Computed values

RbScTiBr$_{6}$ (C2/c, No. 15); r2SCAN+U+rVV10; volume 34.4 Å³/atom
KGeI$_{2}$Cl (P2$_{1}$/m, No. 11); r2SCAN+rVV10; volume 37.7 Å³/atom
La2CoC (Pmmn); r²SCAN; volume 23.1 Å³/atom
TaVO5 (P2/c); r2SCAN+U+rVV10; volume 11.0 Å³/atom [experiment: TaVO5 (Pnma): volume = 16.19 Å³/atom (diffraction)]
V$_{3}$W$_{3}$Mo$_{2}$ (Immm, No. 71); r²SCAN; volume 14.7 Å³/atom
LaFe$_{2}$Al$_{10}$ (Cmcm, No. 63); r²SCAN; volume 15.9 Å³/atom
Mg$_{2}$NiP$_{2}$ (I-42d, No. 122); r2SCAN+rVV10; volume 15.7 Å³/atom
C$_{7}$H$_{5}$Br$_{2}$NO$_{2}$ (P-1, No. 2), pressurized to 2 GPa; r2SCAN+D3(BJ)-ATM; volume 10.8 Å³/atom [experiment: C7H5Br2NO2 (P-1) at ambient pressure: volume = 12.35 Å³/atom (293 K, diffraction)]
Na$_{2}$SrSe$_{2}$ (P-3m1, No. 164); HSE06; volume 27.8 Å³/atom
LaNbO$_{4}$ (P2$_{1}$/c, No. 14); PBEsol; volume 14.0 Å³/atom [experiment: LaNbO4 (C2/c): volume = 13.85 Å³/atom (diffraction)]
AsCl$_{2}$Br (P1, No. 1), pressurized to 4 GPa; r2SCAN+D3(BJ); volume 24.8 Å³/atom
HfTaW2Si2 (Fmm2); MS-B86bl; volume 15.6 Å³/atom
Sr$_{2}$GdIrO$_{6}$ (C2/m, No. 12); r²SCAN; volume 14.0 Å³/atom
Fe6Co2NiSi3 (Imm2); SevenNet-0 (machine-learned potential); volume 11.1 Å³/atom
BaPtSn$_{3}$ (I4mm, No. 107); r²SCAN; volume 27.1 Å³/atom
Ce4Mn4SiGe3 (I4mm), at 5 GPa; PBEsol; volume 17.6 Å³/atom